DFT (PBEsol) gives cubic SbAl$_{3}$As$_{4}$ in P$\bar{4}$3m (remark: without LO-TO splitting) a highest Γ-point phonon frequency of 331 cm-1.
PET-MAD-S 1.6 (machine-learned potential) predicts that cubic Ba$_{2}$MgWS$_{6}$ in Fm$\bar{3}$m (remark: without LO-TO splitting) has a highest Γ-point phonon frequency of 460 cm-1.
SevenNet-0 (machine-learned potential) predicts that B1 hafnium(III) nitride ((001) plane strained biaxially by +3%) (remark: without LO-TO splitting) has a highest Γ-point phonon frequency of 376 cm-1.
PET-MAD-S 1.6 (machine-learned potential) gives trigonal VNbCN in P3m1 (remark: without LO-TO splitting) a highest Γ-point phonon frequency of 711 cm-1.
DFT (r2SCAN) predicts that tetragonal CsBaIF$_{2}$ in I4mm (remark: without LO-TO splitting) has a highest Γ-point phonon frequency of 250 cm-1.
DFT (r2SCAN) gives cubic Sr$_{2}$YSbO$_{6}$ in Fm$\bar{3}$m (remark: without LO-TO splitting) a highest Γ-point phonon frequency of 819 cm-1.
PET-OMAD-S (machine-learned potential) predicts that cubic ruthenium diselenide (remark: without LO-TO splitting) has a highest Γ-point phonon frequency of 271 cm-1.
DFT (PBEsol) gives AlB2-type scandium diboride in P6/mmm (P = 3 GPa) (remark: without LO-TO splitting) a highest Γ-point phonon frequency of 778 cm-1.
DFT (r2SCAN) predicts that A15 Ta3Au in Pm-3n (remark: without LO-TO splitting) has a highest Γ-point phonon frequency of 227 cm-1.
DFT (PBEsol) gives infinite-layer CaCuO$_{2}$ (remark: without LO-TO splitting) a highest Γ-point phonon frequency of 600 cm-1. Experiment gives CaCuO2 (infinite-layer, P4/mmm) a highest zone-centre phonon of 573 cm⁻¹ (film, 300 K, infrared reflectivity).
DFT (r2SCAN) gives Ac2MgO4 in I4/mmm (remark: without LO-TO splitting) a highest Γ-point phonon frequency of 666 cm-1.
PET-OMAD-S (machine-learned potential) predicts that Heusler HfPd2Al in Fm-3m (remark: without LO-TO splitting) has a highest Γ-point phonon frequency of 239 cm-1.
PET-OMAD-S (machine-learned potential) gives half-Heusler LuAuSn (remark: without LO-TO splitting) a highest Γ-point phonon frequency of 139 cm-1.
DFT (r2SCAN) predicts that BaNbO2N in Pmc21 (remark: without LO-TO splitting) has a highest Γ-point phonon frequency of 937 cm-1.
DFT (PBE) predicts that fluorite-type lanthanum dihydride in Fm$\bar{3}$m ((001) plane strained biaxially by +1%) (remark: without LO-TO splitting) has a highest Γ-point phonon frequency of 937 cm-1.
r2SCAN+rVV10 gives rhombohedral cadmium diiodide (CdI$_{2}$) in R$\bar{3}$m (remark: without LO-TO splitting) a highest Γ-point phonon frequency of 150 cm-1.
DFT (PBEsol) predicts that L12 ScPd3 in Pm-3m (remark: without LO-TO splitting) has a highest Γ-point phonon frequency of 216 cm-1.
MACE-MPA-0 (machine-learned potential) predicts that α′-Ag3In in Pm-3m (remark: without LO-TO splitting) has a highest Γ-point phonon frequency of 132 cm-1.
r2SCAN+rVV10 predicts that trigonal NaSnP in P3m1 (remark: without LO-TO splitting) has a highest Γ-point phonon frequency of 315 cm-1.
DFT (r2SCAN) gives monoclinic ZnHfF$_{6}$ in P2$_{1}$/c (remark: without LO-TO splitting) a highest Γ-point phonon frequency of 657 cm-1.
PET-OMat-S (machine-learned potential) gives B2 MgLa in Pm$\bar{3}$m (remark: without LO-TO splitting) a highest Γ-point phonon frequency of 193 cm-1.
MACE-MPA-0 (machine-learned potential) predicts that rhombohedral CaCo$_{2}$TiO$_{6}$ in R32 (remark: without LO-TO splitting) has a highest Γ-point phonon frequency of 514 cm-1.
SevenNet-l3i5 (machine-learned potential) predicts that HfCoSi in F-43m (remark: without LO-TO splitting) has a highest Γ-point phonon frequency of 287 cm-1.
DFT (r2SCAN) gives tetragonal Ga$_{2}$GeS in I$\bar{4}$2d (remark: without LO-TO splitting) a highest Γ-point phonon frequency of 299 cm-1.